First-principles data

crystal	space group	case	expt.	method	remark	result
O24P6Sb5	P1	-	-	r2SCAN meta-GGA	-	other spins edge below the valence band top 0.91 eV; other spins edge above the conduction band bottom 1.76 eV
intermetallic CaZn2	Imma	-	-	BLYP	-	isotropic shear modulus 15.6 GPa; isotropic Young's modulus 40.9 GPa; isotropic Poisson's ratio 0.310; elastic constant C11 66.6 GPa; elastic constant C12 36.8 GPa; elastic constant C13 25.2 GPa
intermetallic MgHfZrIn	P2/m	-	-	HISS	-	density of states within about 0.4 eV of the Fermi level 0.592 states/eV per atom; energy of mixing from MgZr2In and MgHf2In in the P4/mmm structure -9.002 meV/atom
K4MnNp3Te8 (potassium manganese neptunium telluride)	R-3m	-	-	r2SCAN+rVV10	-	nearest neighbours (Mn–Te) 3.01 Å; nearest neighbours (Np–Te) 3.12 Å; nearest neighbours (K–Te) 3.46 Å
Cu2SiTe3	Cc	-	-	Boltzmann equation in r2SCAN+rVV10	-	ratio of the best direction's lattice thermal conductivity to the worst's at 300 K by the Boltzmann equation in r2SCAN 1.07; lattice thermal conductivity in its worst direction at 300 K by the Boltzmann equation in r2SCAN 6.78 W/(m K); mean width of the phonons, as a share of their frequency, at 300 K by the Boltzmann equation in r2SCAN 1.20 %; mean lattice thermal conductivity at 300 K by the Boltzmann equation in r2SCAN 6.99 W/(m K)
intermetallic SrZn2Al2	I4/mmm	-	-	DFT (PBEsol)	-	computed band gap 0.00 eV
interface between TiB2 and InGaP2(001)	-	-	-	r2SCAN meta-GGA	-	interface energy 1.70 J/m²
α-B	R-3m	Si on B's site, site 18h at 0.14 0.86 0.14	-	r2SCAN with HSE06 band edges	-	zero phonon line (hole capture at charge 0) 1.12 eV; relaxation energy (hole capture at charge 0) 0.53 eV; mean phonon energy (hole capture at charge 0) 70 meV; lower bound on the Huang Rhys factor (hole capture at charge 0) 7.6; classical barrier to nonradiative capture (hole capture at charge 0) 0.16 eV; emission peak if radiative (hole capture at charge 0) 0.58 eV
SrIrO4	P21/c	-	-	r2SCAN meta-GGA	-	largest atomic moment 0.91 μB; magnetisation 0.00 T; lead of parallel spins over the best other order -142 meV per magnetic atom
CSi2ThV2	P4/mmm	-	-	r2SCAN meta-GGA	-	plasma frequency 2.80 eV; rms Fermi velocity 2.85 ×10⁵ m/s; resistivity times mean free path 19.9 ×10⁻¹⁶ Ω m²; lowest plasma frequency 1.92 eV; highest plasma frequency 3.15 eV; resistivity times mean free path along best axis 15.7 ×10⁻¹⁶ Ω m²
InPS6Sn	R3	-	-	DFT (PBEsol)	-	hole mass (harmonic mean over directions) 0.627 m_e
Zr3Pd4	R-3	-	-	r2SCAN meta-GGA	-	elastic constant (C15) 6.0 GPa
Be2GeP4Si	I-4	-	-	r2SCAN meta-GGA	signs depend on the cell's orientation	ions' part of the Pockels coefficient (r63) 0.20 pm/V; ions' part of the Pockels coefficient (r41) 0.30 pm/V; ions' part of the Pockels coefficient (r51) -0.02 pm/V; ions' part of the Pockels coefficient (r13) -0.06 pm/V
NbAs2(001)/SiGe(110)	-	-	-	r2SCAN+rVV10 with HSE06 band edges	this method failed a lab check: a barrier's change between two metals on one substrate	electron barrier 0.85 eV; hole barrier 0.16 eV
intermetallic Fe3Pt2Ni	C2/m	(100)-oriented surface, 6.4 Å slab	-	HSE06 hybrid DFT	doubtful: it includes the strain energy of another functional's geometry	surface energy 1.33 J/m²
CsRbMgF4 (cesium rubidium magnesium fluoride)	I4mm	-	-	r2SCAN meta-GGA	-	shear modulus 18.2 GPa; Young's modulus 47.3 GPa; Poisson ratio 0.30; density 4.34 g/cm³; hydrostatic bulk modulus 37.8 GPa; universal anisotropy index 1.7
Cu3AuGe	Cmcm	-	-	r2SCAN meta-GGA	-	mean Bader basin volume (Cu) 11.7 Å³; mean Bader basin volume (Au) 18.9 Å³; mean Bader basin volume (Ge) 14.8 Å³
BaSF	P4/nmm	-	BaSF (C2/m): volume = 22.68 Å³/atom (293 K, diffraction)	r2SCAN meta-GGA	-	volume 24.5 Å³ per atom
intermetallic Y3PdIn2	P-3m1	-	-	HSE06 hybrid DFT	-	lowest optical phonon at the zone centre (negative if imaginary) -54.72 cm⁻¹
TiAl3(001) on Ca4Al6O13(100)	-	-	-	r2SCAN+rVV10	-	shortest distance across 1.87 Å; interface dipole 1.18 eV
intermetallic TmPdGa2	Cmcm	-	-	r2SCAN meta-GGA	4f levels left out	computed band gap 0.00 eV
2H-WS2	P63/mmc	Cr on W's site	-	r2SCAN+rVV10 with HSE06 band edges	-	transition level above valence band (0/-1) 1.17 eV; transition level below conduction band (0/-1) 0.41 eV
NaUVO6	P21/c	-	-	r2SCAN meta-GGA	-	energy above hull 0.0 meV/atom; cohesive energy 5.99 eV/atom; density 5.21 g/cm³; formation energy with spin-orbit coupling -2.866 eV/atom
ZnAlCrS4 (zinc aluminum chromium sulfide)	Imma	(101)-oriented surface, top layer a half layer of Al, then Zn	-	r2SCAN meta-GGA	-	computed gap at face 0.87 eV